Simulation summary

When SrRh3Ga2 in P6/mmm is calculated with isotropic Eliashberg theory in PBEsol, the superconducting critical temperature Tc from the isotropic Eliashberg equations is 2.6 K.
When NiMn(SeO₃)₂ in P2₁/c, #14 (transition: Néel) is calculated with r²SCAN+U fit to orders, Monte Carlo, the Néel temperature from energy mapping is 51 K.
When Cu₄SnP₁₀ in R3m, #160 is calculated with PBE, the formation energy per atom is -0.15 eV per atom.
When inverse perovskite K₃AuO (ε_biax = -1.5% in the (001) plane) is calculated with PBEsol, the calculated smallest direct gap is 0.466 eV.
When RuPdAl₂ in Fm3̄m, #225 is calculated with r²SCAN, from the optical spectrum, the free-carrier plasma energy is 4.90 eV.
We ran HSE06 on Na₂LuBiO₄ in I4̄m2, #119 and found that its calculated energy gap is 2.59 eV.
When Na2(H2O2)2(O2) in C2/m is calculated with HSE06, the calculated energy gap is 4.50 eV.
When Li₂Bi in Cmcm, #63 is calculated with r²SCAN+rVV10, the solar absorptance of a flat surface is 53 %, the −ε1/ε2 at 633 nm is 0.00 and the reflectance (633 nm) is 50 %.
When LaMn₂Ge₂ in I4/mmm, #139 is calculated with PBEsol+DMFT at 600 K with a fixed double counting, the share of the density of states projected onto magnetic ions at the poorer gap edge in dynamical mean-field theory (0 if there is no gap or a wide band sets it) is 0.0 % and the mean persistent Mn moment (DMFT) is 3.3 μB.
As measured, Au (Fm-3m) has a volume of 16.88 Å³/atom (293 K, diffraction). When Au in Im3̄m, #229 is calculated with EAM (force field), the volume per atom is 17.3 Å³ per atom.
As measured, LiZnAs (F-43m) has a band gap of 1.51 eV. When half-Heusler LiZnAs in F-43m is calculated with HSE06, the calculated energy gap is 1.47 eV.
We ran HSE06 on Al₄PN₃ in P4̄3m, #215 and found that its calculated energy gap is 0.53 eV.
When white tin (Sn) is calculated with LAK, the electronic DOS in a window of about ±0.4 eV centered on the Fermi energy is 0.425 states/eV per atom.
We ran PBEsol on zeta′-Au₅Sn and found that its room-temperature resistivity is 13.0 μΩ cm.
We ran HSE06 on Lu2HfN3Br in R-3m and found that its calculated smallest direct gap is 3.24 eV.
We ran r²SCAN0 on ScInF₆ in R3̄, #148 and found that its total magnetic moment per atom is 0.00 μB/atom.
In the lab, RhSbAs (P21/c) shows a band gap of 0.4 eV (ceramic, 300 to 500 K, approximate thermal gap, sintered sample, resistivity vs temperature) and a band gap of 0.4 eV (ceramic, 300 to 500 K, thermal gap, approximate, resistivity vs temperature). When RhSbAs in P2₁/c, #14 is calculated with HSE06, the calculated smallest direct gap is 0.75 eV and the calculated band gap with SOC is 0.60 eV.
When ThIn in I4/mmm, #139 is calculated with PBEsol, the ρ_calc is 10.55 g/cc and the DOS at the Fermi level is 1.00 per eV per atom.
We ran r2SCAN on Y₅Mg₃H₈ in P4/mmm, #123 and found that its total magnetic moment per atom is 0.00 μB/atom.
We ran PBEsol on KZnAs in P6₃/mmc, #194 and found that its formation energy per atom is -0.44 eV per atom.
When a (101)-oriented theta-Al₂Cu surface in I4/mcm, #140 (9.5 Å thick layer) is calculated with PBE, the work function is 4.52 eV.
When NbPtSi in Pnma is calculated with r²SCAN, from the optical spectrum, the free-carrier plasma energy is 2.88 eV.
We ran PBEsol, from the optical spectrum on PtZnGe in Pnma (wavelength: 633, thickness: 10) and found that its free-carrier plasma energy is 6.38 eV.
When ScHf2 in Fd-3m is calculated with PBE, the volume per atom is 24.3 Å³ per atom.
We ran PBEsol with the coupling to phonons on WOsBe in Ima2 and found that its Sommerfeld constant γ is 6.64 mJ/(mol K²).
We ran PBEsol on ZrCd₃ in I4/mmm, #139 (in the ZrAl₃ lattice) and found that its electronic DOS in a window of about ±0.2 eV centered on the Fermi energy is 0.646 states/eV per atom.
We ran HSE06 on elpasolite Cs2NaBiF6 in Fm-3m and found that its calculated smallest direct gap is 6.62 eV, its calculated band gap with SOC is 5.23 eV, its ρ_calc is 5.13 g/cc and its formation energy with respect to competing phases is -13 meV atom⁻¹.
When Al₂TeO₆ in P4₂/mnm, #136 is calculated with r2SCAN, the r2SCAN high-frequency relative permittivity is 3.54.
We ran PBE on a neutral Hf monovacancy (V_Hf) (site 2 of 3) in ScHf₃Al₁₂ in P4mm, #99 (32-site supercell, all Δμ = 0 relative to the elemental phases) and found that its defect formation enthalpy ΔHf is 2.30 eV.
When Na₂CoRhO₄ in P3̄m1, #164 is calculated with r²SCAN+U, the total magnetic moment per atom is 0.00 μB/atom.
When MgMnO₂ in P3m1, #156 is calculated with WC (remark: not the ground state), the largest single-site spin moment (m_max) is 3.918 μB.
When baddeleyite-type LuOF is calculated with r2SCAN, the ρ_calc is 8.74 g/cc, the formation energy with respect to competing phases is -21 meV atom⁻¹ and the cohesive energy per atom is 6.83 eV per atom.